Calculated properties

| Crystal | Space group | System | experiment | Functional | Remark | Result |
|---|---|---|---|---|---|---|
| BBr3 | P63/m, No. 176 | - | - | r2SCAN+D3(BJ) | - | lowest Γ-point phonon frequency excluding acoustic modes (imaginary reported as negative) 30.19 cm-1 |
| SrNi2Al9 | I41/amd, No. 141 | - | - | r2SCAN | - | volume-normalised absorption cross-section of a small spherical particle in water over 400–700 nm 12 μm²/μm³; volume-normalised absorption cross-section of a small spherical particle in water over 700–1350 nm 2.9 μm²/μm³ |
| Rb2ZnCl4 | Pnma, No. 62 | - | - | r2SCAN+rVV10 | - | electric field gradient (EFG) Vzz at zinc nuclei 0.90 ×10²¹ V/m²; η of the EFG at Zn 0.85; size of the Zn NMR quadrupolar coupling CQ 2.64 MHz; highest-frequency Zn NQR line 0.716 MHz |
| 2H-WSe2 | - | complex of a Cl-on-Se substitution and an O-on-Se substitution | - | r2SCAN | - | E_bind for Cl_Se^{•} + O_Se^{×} → (Cl_Se-O_Se)^{•} (isolated defects minus complex) 0.12 eV |
| Zr5NbN6 | C2/m, No. 12 | - | - | r2SCAN | - | L* (CIELAB colour) 94; color coordinate a* -2; yellowness (b*) 8; C*ab 8 |
| Ti4C3N | Pm-3m | (110) surface, ending in half a plane of Ti2C2 over Ti2CN | - | r2SCAN | - | WF 3.79 eV |
| NbTaC | P21/m, No. 11 | - | - | r2SCAN | - | computed electronic band gap 0.00 eV |
| HgZn3STe3 | R3m, No. 160 | - | - | LDA | - | formation energy from the elements -0.36 eV per atom |
| Sc4RhPdGa2 | R-3m | - | - | r2SCAN | - | Bader volume averaged over Sc sites 11.2 Å3; Bader volume averaged over Rh sites 26.9 Å3; Bader volume averaged over Pd sites 26.1 Å3; Bader volume averaged over Ga sites 23.2 Å3 |
| vacancy-ordered double perovskite Cs2TeCl6 | Fm-3m | - | optical gap 3.15 eV (powder, 300 K, UV-vis absorption) | GW (G0W0@PBEsol) | - | computed electronic band gap 4.21 eV |
| Rb2Pt(IO3)6 | R-3, No. 148 | temp. 600 K | - | r2SCAN | - | third-order force as a percentage of the second-order force for classical thermal displacements 23; 100 × τ_4ph⁻¹/τ_total⁻¹ for heat-carrying modes 17; off-diagonal contribution to lattice thermal conductivity in percent 48 |
| PdAgZn3 | P21/m, No. 11 | - | - | r2SCAN | - | N_4d(EF) of Pd in states/(eV·Pd atom) 0.16; N_4d(EF) of Ag in states/(eV·Ag atom) 0.038; N_3d(EF) of Zn in states/(eV·Zn atom) 0.005 |
| Li5As4 | C2/m, No. 12 | - | - | PBEsol | - | V/N 17.3 Å^3/atom |
| TiPtS4 | P-3m1, No. 164 | - | - | HSE06+D3(BJ) | - | lowest Γ-point phonon frequency excluding acoustic modes (imaginary reported as negative) 46.68 cm-1 |
| Ga3AsSe3 | Cm, No. 8 | temp. 300 K | - | r2SCAN+rVV10 | - | median group speed of heat-carrying modes in the direction of poorest heat conduction 1.4 km s⁻¹; median heat-carrier lifetime in the least thermally conductive direction 34 ps |
| monoclinic ZrO2 | P21/c | Ca on Zr's site next to Ca on Zr's site | - | HSE06 | the host may rearrange around Ca_Zr–Ca_Zr(-2) | (2-/4-) thermodynamic transition level above the valence band edge 1.98 eV; (2-/4-) thermodynamic transition level below the conduction band edge 3.23 eV |
| CuGa3As2Se2 | P-4m2 | As on Se's site, in the growth that favours it most | - | r2SCAN with HSE06 band edges | further charges may be stable | E_f(q = -1, EF = E_VBM) 1.02 eV |
| BeGeAs2 | I-42d, No. 122 | - | - | GW (G0W0@r2SCAN) | - | computed electronic band gap 1.54 eV |
| Sr6IrN | C2/m, No. 12 | - | - | r2SCAN+rVV10 | - | elastic stiffness C44 9.3 GPa; elastic stiffness C55 20.9 GPa; elastic stiffness C66 10.3 GPa; elastic stiffness C15 -1.5 GPa; elastic stiffness C25 -0.1 GPa; elastic stiffness C35 1.8 GPa |
| film of Ba2ZnSb2(110) (Ibam) on RbTbSe2(10-14) (R-3m), coincidence cell 2 | - | - | - | r2SCAN+rVV10 | - | work of separation 0.377 J/m^2; closest atomic contact across the interface 3.27 Å; interface dipole (ID) -0.189 eV |
| CaLa2Bi9 | P4/mmm, No. 123 | - | - | r2SCAN+rVV10 | - | formation energy from the elements -0.57 eV per atom |
| Ti4TaPd3 | Pmmm, No. 47 | - | - | r2SCAN | - | free-carrier plasma frequency 3.33 eV; Fermi velocity vF (rms) 2.76 ×10⁵ m/s; product of resistivity and mean free path 13.8 ×10⁻¹⁶ Ω m²; minimum unscreened plasma frequency 2.22 eV; ωp,max 4.08 eV; product of resistivity and electron mean free path along the most favourable axis 9.61 ×10⁻¹⁶ Ω m² |
| LuAgSe2 | P212121, No. 19 | temp. 300 K | - | r2SCAN | - | third-order force as a percentage of the second-order force for classical thermal displacements 23; 100 × τ_4ph⁻¹/τ_total⁻¹ for heat-carrying modes 18; off-diagonal contribution to lattice thermal conductivity in percent 26 |
| Co3S4 | Fd-3m | - | - | AM05 | - | local spin moment on Co 0.00 μ_B |
| Ga2Si2O7 | P21/c, No. 14 | - | - | r2SCAN | - | V/N 10.9 Å^3/atom |
| Ni2MnCl6 | C2/m | - | - | r2SCAN+U+rVV10 | - | intralayer electron effective mass 4.4 m_e; electron DOS mass mde 13 m_e; effective density of states in the conduction band at room temperature 1.2e+21 per cm³; energy of the next same-spin conduction band above the lowest conduction band 0.00 eV; effective mass of a hole (m*h) 2.6 m_e; intralayer hole effective mass 1.7 m_e |
| Ti3Se4 | P63/m, No. 176 | - | - | r2SCAN | - | D_calc 5.00 g/cm³; decomposition energy (negative if stable) -31 meV/atom; atomization energy per atom 4.82 eV per atom; DOS at EF 0.38 per eV per atom |
| YAcPuO6 | P-31c, No. 163 | - | - | r2SCAN+U | - | electric field gradient (EFG) Vzz at yttrium nuclei 7.29 ×10²¹ V/m²; η of the EFG at Y 0.00; electric field gradient (EFG) Vzz at actinium nuclei 2.51 ×10²¹ V/m²; η of the EFG at Ac 0.00; electric field gradient (EFG) Vzz at oxygen nuclei 3.55 ×10²¹ V/m²; η of the EFG at O 0.38 |
| BaPd2Al | R-3m, No. 166 | neutral Pd-on-Al antisite, pure-element reservoirs, 52-atom supercell | - | MS0 | doubtful: it includes the strain energy of another functional's geometry | E_form 1.08 eV |
| Ir3Ge | Pm-3m, No. 221 | lattice fixed to that of Ni3Ge | - | r2SCAN | - | DOS within ~0.2 eV of EF 0.761 states/eV per atom; ⟨vF⟩ 3.568 10⁵ m/s; G_Hill 300.3 GPa; aggregate Young's modulus Y (VRH) 813.3 GPa; elastic stiffness coefficient c11 1155 GPa; elastic stiffness coefficient c12 814.7 GPa |
| GdAgS2 | P41212 | - | - | HSE06 | - | computed electronic band gap 2.72 eV |
| orthorhombic Al2Mo3O12 | - | O self-interstitial | - | r2SCAN with HSE06 band edges | - | zero-phonon energy for hole capture at a centre of charge -1 3.26 eV; relaxation energy for hole capture in charge state -1 2.91 eV |